With DFT-r2SCAN, we obtain for VPd2Pt5 in Pbam a μ_V of 1.17 μ_B and a μ_Pd of -0.08 μ_B. With r²SCAN+rVV10, we obtain for MnFeSe<sub>4</sub> in P2/m, #10 a μ_Mn of 3.30 μ_B. Calculations on V5CoIr4 in P4/mmm with DFT-r2SCAN yield a μ_Co of 1.54 μ_B. With DFT-r2SCAN, we obtain for Fr2TlGdF6 in Fm-3m a μ_Gd of 6.83 μ_B. With r²SCAN+rVV10, we obtain for Rb<sub>3</sub>LiPu<sub>2</sub>S<sub>6</sub> in C2/m, #12 a μ_Pu of 4.03 μ_B. Calculations on BaMo(PO4)2 in P-3 with r²SCAN+U yield a μ_Mo of 1.17 μ_B. In experiments on BaMo(PO4)2 (monoclinic yavapaiite-type, C2/m), the ordered moment is 1.42 μB (for Mo, 1.5 K, neutron powder diffraction). Calculations on monoclinic UY2Na3Se6 in #12 with r²SCAN+rVV10 yield a μ_U of 2.68 μ_B. With r²SCAN+U, we obtain for CrF2 in P21/c a μ_Cr of 3.12 μ_B. Measurements on CrF2 (P21/c) find an ordered moment of 4 μB (distorted rutile, for Cr). With r²SCAN+rVV10, we obtain for CsCuI2Cl6 in P-1 a μ_Cu of 0.24 μ_B and a μ_I of -0.06 μ_B. With DFT-r2SCAN, we obtain for VCo<sub>5</sub>Pt<sub>6</sub> in Immm, #71 a μ_V of -1.40 μ_B. With r²SCAN+rVV10, we obtain for Ba<sub>6</sub>RhS<sub>2</sub>Cl<sub>3</sub> in C2/m, #12 a μ_Rh of -0.05 μ_B. Calculations on KEuP<sub>4</sub>O<sub>12</sub> in P2<sub>1</sub>/c, #14 with DFT-r2SCAN yield a μ_Eu of 5.93 μ_B. With r²SCAN+U, we obtain for SrPuCl<sub>6</sub> in R-3, #148 a μ_Pu of 3.87 μ_B. Calculations on Y<sub>7</sub>OsBr<sub>12</sub> in R-3, #148 with r²SCAN+rVV10 yield a μ_Os of -0.06 μ_B. Calculations on tetragonal CuTlK2Cl5 in #123 with r²SCAN+rVV10 yield a μ_Cu of 0.28 μ_B. Calculations on Na3Tl2RuO6 in C2/m with DFT-r2SCAN yield a μ_Tl of -0.03 μ_B and a μ_Ru of 0.84 μ_B. Calculations on Ba<sub>2</sub>VSe<sub>4</sub> in P2<sub>1</sub>/m, #11 with r²SCAN+rVV10 yield a μ_V of 0.96 μ_B. Calculations on C36H28CuN2O2 in P-1 with r²SCAN+rVV10 yield a μ_N of 0.05 μ_B, a μ_Cu of 0.62 μ_B and a μ_O of 0.07 μ_B. With DFT-r2SCAN, we obtain for VMn<sub>2</sub>Co in Fm-3m, #225 a μ_V of -2.04 μ_B, a μ_Mn of 3.00 μ_B and a μ_Co of 1.56 μ_B. Calculations on Na<sub>2</sub>CrUS<sub>4</sub> in P2/m, #10 with DFT-r2SCAN yield a μ_Cr of 3.42 μ_B and a μ_U of 2.05 μ_B. Calculations on Ba<sub>4</sub>Eu<sub>4</sub>Zn<sub>3</sub>PtO<sub>15</sub> in P6<sub>3</sub>mc, #186 with DFT-r2SCAN yield a μ_Pt of -0.06 μ_B. Calculations on MnPt2Te6 in C2/m with r²SCAN+rVV10 yield a μ_Mn of 3.69 μ_B. With r²SCAN+U, we obtain for RbNp(PO<sub>4</sub>)<sub>2</sub> in C2/m, #12 a μ_Np of 1.83 μ_B. Calculations on RbAgPuCl<sub>5</sub> in C2/c, #15 with r²SCAN+U yield a μ_Pu of 4.72 μ_B. Calculations on NbV<sub>3</sub>Se<sub>2</sub>S<sub>6</sub> in Pmm2, #25 with r²SCAN+rVV10 yield a μ_Nb of -0.35 μ_B and a μ_Se of -0.09 μ_B. Calculations on Ce<sub>2</sub>PuO<sub>4</sub>Te in P4/mmm, #123 with r²SCAN+U yield a μ_Ce of 0.79 μ_B, a μ_Pu of 3.95 μ_B and a μ_O of -0.03 μ_B. Calculations on Am<sub>2</sub>(C<sub>2</sub>O<sub>4</sub>)<sub>3</sub>·6H<sub>2</sub>O in P-1, #2 with r²SCAN+rVV10 yield a μ_Am of 5.51 μ_B. With r²SCAN+U+rVV10, we obtain for CsCuMnCl5 in C2/c a μ_Cu of -0.54 μ_B and a μ_Mn of 4.38 μ_B. With DFT-r2SCAN, we obtain for CsCl-type VFe a μ_V of -1.30 μ_B and a μ_Fe of 2.46 μ_B. Experimentally, VFe (Pm-3m) has an ordered moment of 0.91 μB (for Fe, ordered alloy, average Fe moment). Calculations on Ti<sub>4</sub>Rh<sub>2</sub>Pd<sub>3</sub> in C2/m, #12 with DFT-r2SCAN yield a μ_Rh of -0.05 μ_B. With DFT-r2SCAN, we obtain for Ni<sub>3</sub>Pt<sub>2</sub> in R-3m, #166 a μ_Pt of 0.23 μ_B. Calculations on RbCo(SeO<sub>4</sub>)<sub>2</sub> in P-1, #2 with r²SCAN+U yield a μ_Co of 3.07 μ_B.